r2SCAN+rVV10 run on C6N4S2Cl2 (space group P2_1/c, No. 14) finished: volume = 15.0 Å^3/atom [experiment: volume 15.53 Å³/atom (293 K, diffraction)]
r2SCAN run on HoCu2In (space group Fm-3m, No. 225) finished: CIELAB lightness L* = 77, a* (CIELAB colour) = -6, b* = 7, metric chroma C*ab = 10